{"formula": "Ti5Cu2Ga5", "sg": "C2/m, #12", "xc": "r²SCAN", "shear modulus [GPa]": 73.6, "Young's modulus [GPa]": 185, "Poisson ratio": 0.25, "density [g/cm³]": 6.51, "hydrostatic bulk modulus [GPa]": 124, "universal anisotropy index": 0.42}
{"formula": "Zr2IrPd5(111) slab", "sg": "P4/mmm, #123", "xc": "r²SCAN", "work function [eV]": 4.4}
{"formula": "SiH2S", "sg": "Pmmn, #59", "xc": "r2SCAN+rVV10", "volume [Å³ per atom]": 16}
{"formula": "potassium sulfamate", "sg": "Pbcm, #57", "xc": "r²SCAN", "rms displacement along one axis at 0 K (K) [Å]": 0.064, "rms displacement along one axis at 0 K (N) [Å]": 0.072, "rms displacement along one axis at 0 K (H) [Å]": 0.144, "rms displacement along one axis at 0 K (S) [Å]": 0.051, "rms displacement along one axis at 0 K (O) [Å]": 0.074}
{"formula": "selenium dioxide (100) (P42/mbc) with a gallium nitride (10-10) (P63mc) overlayer, lattice match 2", "xc": "r2SCAN+rVV10", "work of separation [J/m²]": 0.459, "shortest distance across [Å]": 2.03, "interface dipole [eV]": 0.644}
{"formula": "BeSnN2", "sg": "Pna21, #33", "xc": "r²SCAN", "remark": "signs depend on the cell's orientation", "piezoelectric strain coefficient (d15) [pC/N]": 3.1, "piezoelectric strain coefficient (d24) [pC/N]": 1.9, "piezoelectric strain coefficient (d31) [pC/N]": 1.3, "piezoelectric strain coefficient (d32) [pC/N]": 2.1, "piezoelectric strain coefficient (d33) [pC/N]": -3.6}
{"formula": "BaCa(CO3)2", "sg": "P21/m", "xc": "an estimate of Ce³⁺'s light (PBEsol ΔSCF and a learned potential's force constants)", "estimated Stokes shift of Ce³⁺ [eV]": 0.18, "estimated width of each of Ce³⁺'s two emission bands at 300 K [meV]": 179}
{"formula": "barium stannate–strontium hafnate heterointerface, (001) orientation, at the in-plane lattice constant of SrZr0.75Ge0.25O3", "xc": "a dielectric-dependent hybrid with spin–orbit coupling", "hole barrier from the first layer into the second [eV]": -0.151, "calculated first layer's gap [eV]": 3.567, "calculated second layer's gap [eV]": 6.366}
{"formula": "Ge(SeO3)2", "sg": "P21/c, #14", "xc": "r2SCAN shifted to the HSE06 gap", "refractive index at long wavelengths": 1.83, "electronic permittivity": 3.36, "refractive index at 589 nm": 1.86, "birefringence at long wavelengths": 0.084, "birefringence at 589 nm": 0.091, "Abbe number": 40}
{"formula": "C14H12B2F8N2O2", "sg": "P21/c", "xc": "r2SCAN+rVV10", "electrons per atom (filled shells, C 2p)": 2.7, "band centre from the valence band top (filled shells, C 2p) [eV]": -4.71, "electrons per atom (filled shells, H 1s)": 0.7, "band centre from the valence band top (filled shells, H 1s) [eV]": -5.06, "electrons per atom (filled shells, B 2p)": 0.8, "band centre from the valence band top (filled shells, B 2p) [eV]": -5.13}
{"formula": "Ag5Ga", "sg": "C2/m", "xc": "r²SCAN", "mean Bader charge (Ag) [e]": -0.05, "mean Bader charge (Ga) [e]": 0.27}
{"formula": "ordered ErTe0.5S0.5", "sg": "R-3m, #166", "xc": "PET-OMat-S (machine-learned potential)", "formation energy [eV per atom]": -1.6}
{"formula": "C9H13F6N2O2PRu", "sg": "P1, #1", "xc": "r2SCAN+rVV10", "hole mass (along [101]) [m_e]": 11}
{"formula": "SrCaGeS4", "sg": "P21/m, #11", "case": "electrons as charge carriers", "xc": "r2SCAN with spin–orbit coupling", "Seebeck coefficient at 600 K (doping 1e+18 per cm³) [μV/K]": -641, "Seebeck coefficient at 600 K (doping 1e+19 per cm³) [μV/K]": -444, "Seebeck coefficient at 600 K (doping 1e+20 per cm³) [μV/K]": -260, "Seebeck coefficient at 600 K (doping 1e+21 per cm³) [μV/K]": -116}
{"formula": "monoclinic hafnium oxide", "sg": "P21/c, #14", "case": "carbon-lanthanum pair (C_O–La_Hf)", "xc": "r²SCAN", "transition level above valence band (+3/+2) [eV]": 2.20, "transition level above valence band (+2/0) [eV]": 2.25, "transition level above valence band (0/-1) [eV]": 2.50, "transition level above valence band (-1/-2) [eV]": 2.77, "transition level above valence band (-2/-3) [eV]": 3.13}
{"formula": "TiTaGaC", "sg": "P-3m1, #164", "xc": "GGA-PBEsol", "elastic constant C33 [GPa]": 307.0, "elastic constant C44 [GPa]": 133.6, "Poisson's ratio (Hill average)": 0.220, "longitudinal speed of sound in a polycrystal [km/s]": 6.031, "transverse speed of sound in a polycrystal [km/s]": 3.612, "elastic Debye temperature [K]": 497.6}
{"formula": "NbV2W", "sg": "Fm-3m, #225", "xc": "r²SCAN", "states at Fermi level with spin-orbit coupling [per eV per atom]": 1.29, "cohesive energy with spin-orbit coupling [eV/atom]": 5.81}
{"formula": "CrVO4-type indium vanadate", "case": "nitrogen substituting for oxygen, Wyckoff site 8g, x = 0.24, y = 0.98, z = 0.25", "xc": "r2SCAN with HSE06 band edges", "unpaired electrons (charge +1)": 2, "unpaired electrons (charge 0)": 1, "unpaired electrons (charge -1)": 0.00}
{"formula": "Rb2CaZnF6", "sg": "Fm-3m", "case": "on the lattice of Rb2CaCdF6", "xc": "GGA-PBEsol", "static dielectric constant": 16}
{"formula": "FeCu8", "sg": "I4/mmm", "xc": "r²SCAN", "volume [Å³ per atom]": 12}
{"formula": "Cs2ThBr4Cl2", "sg": "C2/m", "xc": "r2SCAN+rVV10 shifted to the HSE06 gap", "refractive index at long wavelengths": 1.79, "electronic permittivity": 3.19, "refractive index at 589 nm": 1.82, "birefringence at long wavelengths": 0.037, "birefringence at 589 nm": 0.042, "Abbe number": 34}
{"formula": "Ni3Cu2Zn3", "sg": "Immm, #71", "xc": "r²SCAN", "nearest neighbours (Ni–Zn) [Å]": 2.44, "nearest neighbours (Cu–Cu) [Å]": 2.46}
{"formula": "Y4GeAs2Se", "sg": "P2/m, #10", "xc": "r²SCAN", "resistivity times mean free path along worst axis [×10⁻¹⁶ Ω m²]": 91.5}
{"formula": "Sc2InS4", "sg": "Fd-3m", "xc": "r²SCAN", "colour CIELAB (L*)": 45, "colour CIELAB (a*)": 1, "colour CIELAB (b*)": -15, "colour CIELAB (C*)": 15}
{"formula": "PbLaAuSeTe2", "sg": "Cmcm, #63", "xc": "GGA-PBEsol", "bulk modulus [GPa]": 50}
{"formula": "Cs2O", "sg": "P-3m1", "xc": "r2SCAN with spin–orbit coupling", "valence spin splitting [meV]": 0.00, "valence spin splitting coefficient α [eV Å]": 0.00, "conduction spin splitting [meV]": 0.00, "conduction spin splitting coefficient α [eV Å]": 0.00}
{"formula": "Rb3Cd7TlIn3Sb13", "sg": "Cm, #8", "xc": "HSE", "calculated least direct gap [eV]": 0.88}
{"formula": "barium stannate–SrTi0.25Zr0.75O3 heterointerface, (001) orientation, at the in-plane lattice constant of SrTi0.25Zr0.75O3", "xc": "a dielectric-dependent hybrid with spin–orbit coupling", "remark": "this method failed a lab check: barrier for electrons", "electron barrier from the first layer into the second [eV]": 1.599}
{"formula": "Ba5SiO4Cl6", "sg": "C2/c, #15", "xc": "r²SCAN", "bulk modulus [GPa]": 37}
{"formula": "Ta2MnB2", "sg": "Immm, #71", "xc": "r²SCAN", "unscreened plasma energy of free electrons [eV]": 3.41, "least unscreened plasma energy over polarisations [eV]": 2.75, "lowest plasmon [eV]": 23.31, "sunlight absorbed by an opaque piece [%]": 43, "daylight through a 10 nm film [%]": 25, "width of hyperbolic range [eV]": 0.00}
{"formula": "ordered Hf0.8Zr0.2S1.8Te0.2", "sg": "P3m1, #156", "xc": "r2SCAN+D3(BJ)", "volume [Å³ per atom]": 23}
{"formula": "AgP3O8", "sg": "C2/m, #12", "case": "electrons as charge carriers", "xc": "r2SCAN with spin–orbit coupling", "highest power factor over relaxation time (300 K) [×10¹⁰ W/(m K² s)]": 3.2, "highest power factor over relaxation time (600 K) [×10¹⁰ W/(m K² s)]": 8.7, "highest power factor over relaxation time (900 K) [×10¹⁰ W/(m K² s)]": 16}